InCu2Sr2 in Immm was studied in r2SCAN, where its volume equals 25.5 Å³/atom. ZnCdMgAs2 in P3m1 was studied in r2SCAN, where its volume equals 21.0 Å³/atom. Within PET-MAD-S 1.6 (machine-learned potential), Zn2CdSSe2 in Cm is found to have a volume of 23.4 Å³/atom. CeKSiS4 in P21 was studied in r2SCAN+rVV10, where its volume equals 25.2 Å³/atom. In experiments on CeKSiS4 (P21/m), the volume is 25.07 Å³/atom (diffraction). Cr2S3Se in P3m1 (at 8 GPa) was studied in LDA, where its volume equals 14.2 Å³/atom. Within LDA, Pb2Sn2SSe2Te in Pmm2 is found to have a volume of 27.5 Å³/atom. Pd2Co7Y3 in R-3m was studied in PBEsol, where its volume equals 14.7 Å³/atom. EuAsO3 in P21/m was studied in r2SCAN, where its volume equals 13.6 Å³/atom. Within r2SCAN, In2ZnGeO6 in R3 (-1.6% [0001] uniaxial strain) is found to have a volume of 11.1 Å³/atom. Within PET-MAD-S 1.6+D3(BJ) (machine-learned potential), Ba4Ge3O10 in I4/mmm is found to have a volume of 13.0 Å³/atom. CdHgMgS3 in P3m1 was studied in r2SCAN, where its volume equals 24.7 Å³/atom. SnSb3 in R-3m was studied in r2SCAN, where its volume equals 30.9 Å³/atom. Within PET-MAD-S 1.6 (machine-learned potential), AlIn5As6 in P3m1 is found to have a volume of 27.5 Å³/atom. Within PBEsol, AlTi in Cmme (remark: doubtful: it relaxed to a cell whose proportions differ from the given one's by over 8%) is found to have a volume of 16.1 Å³/atom. L21 SnCo2Ti was studied in PET-OMat-S (machine-learned potential), where its volume equals 14.1 Å³/atom. In experiments on it, the volume is 13.91 Å³/atom (diffraction). KO3 in I4/mcm was studied in r2SCAN, where its volume equals 16.4 Å³/atom. Experiment gives KO3 (I4/mcm) a volume of 16.35 Å³/atom (diffraction). Within r2SCAN-L, AlWO4 in Cmmm (+1% biaxial strain parallel to (001)) is found to have a volume of 10.1 Å³/atom. Experimentally, unstrained AlWO4 (C2/m) has a volume of 9.78 Å³/atom (diffraction). Within r2SCAN+rVV10, Bi2GaY5 in Pbam is found to have a volume of 28.4 Å³/atom. Within r2SCAN, Ba2Si3O8 in P21 is found to have a volume of 15.7 Å³/atom. Experiment gives Ba2Si3O8 (P21) a volume of 15.67 Å³/atom (diffraction). Cs2SiTe4 in C2/m was studied in r2SCAN+rVV10, where its volume equals 43.0 Å³/atom. MoW3S4O4 in Pm (-1% [100] uniaxial strain) was studied in optB88-vdW, where its volume equals 14.8 Å³/atom. PdTaTe2 in P21/c was studied in r2SCAN+D3(BJ), where its volume equals 24.2 Å³/atom. Within MACE-MPA-0 (machine-learned potential), TiYS in P4/nmm is found to have a volume of 20.7 Å³/atom. Within r2SCAN+rVV10, Al3Ni5 in Im-3m is found to have a volume of 11.3 Å³/atom. Within r2SCAN, Ba4Ga3Ge in Pmm2 is found to have a volume of 35.2 Å³/atom. Within r2SCAN+rVV10, ZrPaLiSe4 in Imma is found to have a volume of 26.0 Å³/atom. Within r2SCAN+rVV10, NbSnI6 in C2/m is found to have a volume of 41.7 Å³/atom. ZnHfSi2 in Pmma was studied in r2SCAN, where its volume equals 15.7 Å³/atom. Within r2SCAN, ZrTi2V2N5 in I4/mmm is found to have a volume of 9.8 Å³/atom. Fe4Re in I4/mmm was studied in PET-OMat-S (machine-learned potential), where its volume equals 12.2 Å³/atom. NpGa3 in Pm-3m was studied in LDA, where its volume equals 17.8 Å³/atom. Cu3Pt2Pd4 in C2/m was studied in r2SCAN, where its volume equals 13.9 Å³/atom.